First-principles data

We ran PBEsol on Ag₂AlBSe₄ in I4̄, no. 82 and found that its lowest optical phonon at the zone centre (negative if imaginary) is 21.61 cm⁻¹, its mean linear thermal expansion coefficient at 300 K is 5.463 10⁻⁶/K, its mean Grüneisen parameter at 300 K is 0.677, its heat capacity at constant pressure at 300 K is 179.28 J/(mol K) and its entropy at 298.15 K is 277.76 J/(mol K).

When TaMo in Fd3̄m, no. 227 is calculated with r²SCAN, the lowest optical phonon at the zone centre (negative if imaginary) is 177.5 cm⁻¹, the mean linear thermal expansion coefficient at 300 K is 5.743 10⁻⁶/K, the mean Grüneisen parameter at 300 K is 1.713, the heat capacity at constant pressure at 300 K is 48.56 J/(mol K) and the entropy at 298.15 K is 65.36 J/(mol K).

When InAl₂P₃ in Pmn2₁, no. 31 is calculated with r²SCAN, the lowest optical phonon at the zone centre (negative if imaginary) is 64.23 cm⁻¹, the mean linear thermal expansion coefficient at 300 K is 3.562 10⁻⁶/K, the mean Grüneisen parameter at 300 K is 0.554, the heat capacity at constant pressure at 300 K is 127.38 J/(mol K) and the entropy at 298.15 K is 145.74 J/(mol K).

When Ba₂AsCl in R3̄m, no. 166 is calculated with PET-OMAD-S (machine-learned potential), the lowest optical phonon at the zone centre (negative if imaginary) is 72.36 cm⁻¹, the mean linear thermal expansion coefficient at 300 K is 27.49 10⁻⁶/K, the mean Grüneisen parameter at 300 K is 1.866, the heat capacity at constant pressure at 300 K is 102.48 J/(mol K) and the entropy at 298.15 K is 187.92 J/(mol K).

We ran PET-OMAD-S (machine-learned potential) on MgS in Pmmn, no. 59 and found that its lowest optical phonon at the zone centre (negative if imaginary) is 57.12 cm⁻¹, its mean linear thermal expansion coefficient at 300 K is 3.975 10⁻⁶/K, its mean Grüneisen parameter at 300 K is 0.304, its heat capacity at constant pressure at 300 K is 44.08 J/(mol K) and its entropy at 298.15 K is 54.24 J/(mol K). As measured, MgS (Fm-3m) has a heat capacity of 45.6 J/(mol K) (298.15 K, evaluated compilation). As measured, MgS (cubic, Fm-3m) has a linear thermal expansion coefficient of 14.6 10⁻⁶/K and a standard entropy of 50.3 J/(mol K) (298 K).

We ran PET-OMAD-S (machine-learned potential) on PtCu3 in Cmmm and found that its lowest optical phonon at the zone centre (negative if imaginary) is 80.92 cm⁻¹, its mean linear thermal expansion coefficient at 300 K is 12.52 10⁻⁶/K, its mean Grüneisen parameter at 300 K is 2.151, its heat capacity at constant pressure at 300 K is 97.24 J/(mol K) and its entropy at 298.15 K is 139.76 J/(mol K).

When ZrSe₂ in C2/m, no. 12 is calculated with PBEsol, the lowest optical phonon at the zone centre (negative if imaginary) is 54.34 cm⁻¹, the mean linear thermal expansion coefficient at 300 K is 12.41 10⁻⁶/K, the mean Grüneisen parameter at 300 K is 0.946, the heat capacity at constant pressure at 300 K is 72.33 J/(mol K) and the entropy at 298.15 K is 114.93 J/(mol K).

We ran PET-OMAD-S (machine-learned potential) on InAlO₃ in P6₃/mmc, no. 194 and found that its lowest optical phonon at the zone centre (negative if imaginary) is 91.80 cm⁻¹, its mean linear thermal expansion coefficient at 300 K is 5.484 10⁻⁶/K, its thermal expansion coefficient across the c axis at 300 K is 6.407 10⁻⁶/K, its thermal expansion coefficient along the c axis at 300 K is 3.638 10⁻⁶/K, its mean Grüneisen parameter at 300 K is 1.136 and its heat capacity at constant pressure at 300 K is 92.05 J/(mol K).